Zr_Sc in cubic scandium nitride (in the growth limit that most favours this defect) was studied in r2SCAN with HSE06 band edges (remark: further charges may be stable; Its formation energy is below zero at every Fermi level, so either the crystal takes up this defect in bulk, or a competing phase that would limit it isn't listed), where its formation energy with Fermi level at valence band top (charge +1) equals -1.25 eV and its formation energy with Fermi level at valence band top (charge 0) equals -0.33 eV.
Within r2SCAN and r2SCAN+rVV10, Lu(OH)2Cl in Pnma is found to have a static permittivity of 9.2.
In2AlP2As in Cm was studied in r2SCAN-L, where its volume equals 24.7 Å³/atom.
Within HSE06, ZrAuGa2 in P4/mmm (under 1.5 GPa) (remark: without LO-TO splitting) is found to have a top optical phonon of 230 cm-1.
Within HSE06, the (110) surface of Pb9O4Br10 in P4/n (ending in half a plane of Br over PbBr, from the bulk band edges) is found to have a surface electron affinity of 3.45 eV.
Within r²SCAN, Hf5SnGe2 in I4/mcm is found to have a states at the Fermi level per eV per atom of its element (Hf 5d) of 1.11, a states at the Fermi level per eV per atom of its element (Sn 5s) of 0.015, a states at the Fermi level per eV per atom of its element (Sn 5p) of 0.12, a states at the Fermi level per eV per atom of its element (Ge 4s) of 0.012 and a states at the Fermi level per eV per atom of its element (Ge 4p) of 0.21.
Within r²SCAN, Sr2Pd6Ge in P-3m1 is found to have a nearest neighbours (Pd–Ge) of 2.49 Å and a nearest neighbours (Sr–Pd) of 3.01 Å.
LiBa2InTe3 in P-3m1 was studied in r2SCAN+rVV10, where its volume equals 36.3 Å³/atom.
Within LDA, Sn2GeSi5 in Cmm2 is found to have a lowest optical phonon at the zone centre (negative if imaginary) of 68.53 cm⁻¹.
Within HISS, a (001) slab of YMnGe (film thickness ~14 Å, plane indexed on the ordered lattice, Mg replacing the outermost Y atoms) is found to have a density of states within about 0.2 eV of the Fermi level of 0.228 states/eV per atom, a spin polarisation near the Fermi level of -47.90 % and a largest spin moment on one atom of 4.051 μB.
In experiments on BaCoOS (Cmcm), the band gap is 1.3 eV (single crystal, 295 K, optical conductivity from reflectance). Within r²SCAN, BaCoOS in Cmcm is found to have a calculated least direct gap of 1.33 eV.
Within r²SCAN, ZrNb2C2 in Immm is found to have a plasma energy of 4.1 eV, a root mean square Fermi speed of 0.56 ×10⁶ m/s, a coupling weighted logarithmic mean phonon energy of 31 meV, a coupling weighted root mean square phonon energy of 44 meV, a lambda times mean square phonon energy of 560 meV² and a phonon energy below which half of lambda lies of 27 meV.